DFT results

[PET-OMAD-S (machine-learned potential)] MoN₄Zr₃ (P-6m2): lowest optical phonon frequency at Γ (imaginary shown as negative) = 101.4 cm⁻¹
[PBE] calcite-type NNaO₃, at 5 GPa: calculated energy band gap = 3.17 eV
[PET-OMAD-S (machine-learned potential)] B4 MgSe: lattice thermal conductivity at 300 K, averaged over x, y and z = 12.13 W m-1 K-1, lattice thermal conductivity κ_⊥ (normal to c) at 300 K = 11.71 W m-1 K-1, c-axis lattice thermal conductivity at 300 K = 12.98 W m-1 K-1, directionally averaged lattice thermal conductivity at 300 K without isotope scattering = 12.75 W m-1 K-1
[r²SCAN] LiMoNbO₆ (R3): formation energy per atom = -2.45 eV atom⁻¹
[LDA] TaHfC2 (R-3m): D(E) averaged from about 0.2 eV below to about 0.2 eV above E_F = 0.272 states/eV per atom, mean carrier speed at the Fermi energy = 7.522 10⁵ m/s
[PBEsol] ordered Hf₀.₇₅Zr₀.₂₅N (P-6m2) (remark: without LO-TO splitting): ω_max(Γ) = 659 cm⁻¹
[r2SCAN+U] ilmenite-type NiMnO3 (R-3): atomic volume = 9.5 Å^3/atom
[r2SCAN+U] Cu3CoO4 (Pmma): total magnetic moment per atom = 0.00 μ_B/atom
[PET-OMAD-S (machine-learned potential)] WC-type NNb (P-6m2): lowest optical phonon frequency at Γ (imaginary shown as negative) = 502.9 cm⁻¹
[r²SCAN] AsCuGeHf (P4/nmm): calculated energy band gap = 0.00 eV
[r²SCAN] BBeNaO₃ (P6₃/m): calculated energy band gap = 5.58 eV
[r²SCAN] AlAs₂B (I2₁2₁2₁), neutral V_As (site 3 of 3), 32-atom cell, from the pure elements: energy of formation = 3.10 eV
[HSE06@PBE] brucite MgH2O2 (P-3m1): calculated smallest direct gap = 6.370 eV
[PBEsol] AsCNaO (R3m): formation energy per atom = -0.33 eV atom⁻¹
[r²SCAN] Ni₂Y (Fd-3m): mass density = 7.59 g/cm³, energy above the convex hull of competing phases = 5 meV/atom, cohesion energy = 4.84 eV atom⁻¹, Fermi-level density of states = 0.39 per eV per atom
[PBE] EuGe₂ (P-3m1): atomic volume = 24.0 Å^3/atom
[PBE] GaPt₂Y (Pnma): mass density = 12.28 g/cm³, energy above the convex hull of competing phases = -7 meV/atom, cohesion energy = 5.52 eV atom⁻¹, Fermi-level density of states = 0.53 per eV per atom
[r²SCAN] NPt₃V₅ (P6₃/mcm): formation energy per atom = -0.70 eV atom⁻¹
[r²SCAN] δ-NV: total magnetic moment per atom = 0.00 μ_B/atom
[GW (G0W0 from PBEsol)] zincblende AlP (F-43m): calculated smallest direct gap = 4.143 eV; vs measured: smallest direct gap 3.6 eV (298 K, at zone centre)
[HSE06] ordered BaAs₀.₅P₂.₅ (P1): calculated E_g (direct) = 0.54 eV
[rev-vdW-DF2] α-SeSn, freestanding sheet, 1 layer (remark: doubtful): cleavage energy E_cl = 0.50 J/m2
[PBE] ScSiTi (Pnma): max. atomic moment = 0.52 Bohr magnetons, saturation magnetization = 0.20 T, absolute DOS spin polarization at E_F = 8 %, energy by which FM order is favored over the best competing order = 2 meV per magnetic atom
[MACE-MPA-0+D3(BJ) (machine-learned potential)] H₄O₃Sr (Pmc2₁), freestanding sheet, 1 layer: cleavage energy E_cl = 0.75 J/m2
[HSE06] ordered Ga₀.₂₅Al₀.₇₅N (Pmn2₁): calculated E_g (direct) = 4.98 eV, mass density = 4.04 g/cm³, energy above the convex hull of competing phases = 2 meV/atom; vs measured: Ga0.25Al0.75N (alloy, wurtzite, P63mc): band gap 5.25 eV (film, 300 K, deep-UV photoluminescence)
[PET-OMAD-S (machine-learned potential)] CaMg₃O₄ (Pm-3m): Debye temperature derived from elastic moduli = 832.8 K
[r2SCAN+rVV10] LiLa2SbN4 (I-4): atomic volume = 15.4 Å^3/atom
[r²SCAN] LiMnO₄P (Pna2₁): total magnetic moment per atom = 0.00 μ_B/atom
[PET-OMat-S (machine-learned potential)] fluorite CaF₂, +3% biaxial strain in the (001) plane: atomic volume = 14.6 Å^3/atom; vs measured: unstrained CaF2 (Fm-3m): volume 13.58 Å³/atom (diffraction)
[PBE] ScPtIn (P-62m): formation energy per atom = -0.91 eV atom⁻¹
[r²SCAN] CdNiO₃ (R-3): total magnetic moment per atom = 0.00 μ_B/atom
[r²SCAN] ordered Zn₀.₇₅Cd₀.₂₅O (Pm-3m): Debye temperature derived from elastic moduli = 459.2 K